At the PET-OMat-S (machine-learned potential) level, tetragonal GeO₄Pb [No. 109] (remark: without LO-TO splitting) shows a highest-frequency Γ mode without LO–TO splitting of 691 cm⁻¹.
According to SevenNet-l3i5 (machine-learned potential), cubic Hf₃Pt [No. 223] (remark: without LO-TO splitting) has a highest-frequency Γ mode without LO–TO splitting of 183 cm⁻¹.
At the DFT-r2SCAN level, monoclinic B₄LuY₃ [No. 8] (remark: without LO-TO splitting) shows a highest-frequency Γ mode without LO–TO splitting of 937 cm⁻¹.
At the DFT-r2SCAN level, monoclinic B₃KO₉Zn₄ [No. 13] (remark: without LO-TO splitting) shows a highest-frequency Γ mode without LO–TO splitting of 1402 cm⁻¹.
According to DFT-r2SCAN, rhombohedral Cd₄HgSe₅ [No. 160] (at 8 GPa) (remark: without LO-TO splitting) has a highest-frequency Γ mode without LO–TO splitting of 228 cm⁻¹.
At the r²SCANh level, orthorhombic BaN₂OW [No. 33] (remark: without LO-TO splitting) shows a highest-frequency Γ mode without LO–TO splitting of 1033 cm⁻¹.
At the PET-OMAD-S+D3(BJ) (machine-learned potential) level, monoclinic FN₃O₂S [No. 9] (at 1 GPa) (remark: without LO-TO splitting) shows a highest-frequency Γ mode without LO–TO splitting of 2294 cm⁻¹.
At the DFT-r2SCAN level, CaAg3Ga2 [Cmmm] (-1% biaxial strain in the (001) plane) (remark: without LO-TO splitting) shows a highest-frequency Γ mode without LO–TO splitting of 234 cm⁻¹.
At the DFT-r2SCAN level, orthorhombic Al₄GaN₅ [No. 71] (-1.5% uniaxial strain along [010]) (remark: without LO-TO splitting) shows a highest-frequency Γ mode without LO–TO splitting of 796 cm⁻¹.
At the r²SCAN+U level, Sr2FeRhO6 [R-3] (remark: without LO-TO splitting) shows a highest-frequency Γ mode without LO–TO splitting of 733 cm⁻¹.
At the DFT-r2SCAN level, trigonal NaO₈Rb₃W₂ [No. 164] (remark: without LO-TO splitting) shows a highest-frequency Γ mode without LO–TO splitting of 948 cm⁻¹.
According to DFT-r2SCAN, cubic GaH₄Na [No. 216] (remark: without LO-TO splitting) has a highest-frequency Γ mode without LO–TO splitting of 1929 cm⁻¹.
According to PET-OMAD-S (machine-learned potential), hexagonal C₂MoSiTi₂ [No. 186] (remark: without LO-TO splitting) has a highest-frequency Γ mode without LO–TO splitting of 661 cm⁻¹.
According to DFT-PBEsol, tetragonal Cd₃LiPt₄ [No. 139] (remark: without LO-TO splitting) has a highest-frequency Γ mode without LO–TO splitting of 359 cm⁻¹.
According to HSE06+D3(BJ), Sr2H4SeS3 [Cm] (remark: without LO-TO splitting) has a highest-frequency Γ mode without LO–TO splitting of 2714 cm⁻¹.
At the PET-OMat-S (machine-learned potential) level, rhombohedral CoGe₂NiSi₂ [No. 160] (remark: without LO-TO splitting) shows a highest-frequency Γ mode without LO–TO splitting of 344 cm⁻¹.
According to DFT-r2SCAN, PbMgSSe [P-4m2] (on the lattice of CdMgSSe) (remark: without LO-TO splitting) has a highest-frequency Γ mode without LO–TO splitting of 441 cm⁻¹.
At the DFT-r2SCAN level, CaMgSn2O6 [Imm2] (remark: without LO-TO splitting) shows a highest-frequency Γ mode without LO–TO splitting of 749 cm⁻¹.
According to MACE-MPA-0 (machine-learned potential), rhombohedral Li₂Rh₃ [No. 166] (remark: without LO-TO splitting) has a highest-frequency Γ mode without LO–TO splitting of 381 cm⁻¹.
According to r²SCAN+U, monoclinic MnO₈TaZr₂ [No. 12] (remark: without LO-TO splitting) has a highest-frequency Γ mode without LO–TO splitting of 848 cm⁻¹.
According to DFT-PBEsol, α-PbO2-type GeO2 [Pbcn] (+3% shear strain between [010] and [100]) (remark: without LO-TO splitting) has a highest-frequency Γ mode without LO–TO splitting of 788 cm⁻¹. Experimentally, unstrained GeO2 (rutile-type, P42/mnm) has a highest zone-centre phonon of 873 cm⁻¹ (300 K, micro-Raman spectroscopy).
At the DFT-r2SCAN level, ZnCrIrO6 [P42nm] (remark: without LO-TO splitting) shows a highest-frequency Γ mode without LO–TO splitting of 714 cm⁻¹.
According to DFT-PBEsol, rhombohedral Cd₂Hg₂S₅Zn [No. 160] (+1.5% biaxial strain in the (0001) plane) (remark: without LO-TO splitting) has a highest-frequency Γ mode without LO–TO splitting of 315 cm⁻¹.
At the DFT-r2SCAN level, tetragonal Ba₃Cu₂O₅S₂Sc₂ [No. 139] (remark: without LO-TO splitting) shows a highest-frequency Γ mode without LO–TO splitting of 715 cm⁻¹.